Calculated properties

Task: estimate the r2SCAN+rVV10 result for Sr3V2O8 [R-3m].
Answer: volume 14 Å³/atom
Measurements on Sr3V2O8 (R-3m) find a volume of 14.10 Å³/atom (diffraction).

Task: estimate the DFT-r2SCAN result for Ni4Co3MnSi4 [No. 194].
Answer: volume 11 Å³/atom

Q: What does DFT-r2SCAN give for Ga3RhY2 [No. 8]?
A: The volume is 20 Å³/atom.

Task: estimate the PBEsol+D3 result for AlGaSSe2 [No. 9].
Answer: volume 23 Å³/atom

Task: estimate the DFT-r2SCAN result for GaCuTiZr [No. 216].
Answer: volume 17 Å³/atom

Task: estimate the DFT-r2SCAN result for AlZn2Sc [No. 63].
Answer: volume 16 Å³/atom

Q: What does DFT-r2SCAN give for Ni4Fe3 [No. 139]?
A: The volume is 11 Å³/atom.

Q: What does DFT-r2SCAN give for A15 PbNb3 [No. 223]?
A: The volume is 19 Å³/atom.
Measurements on it find a volume of 18.96 Å³/atom (diffraction).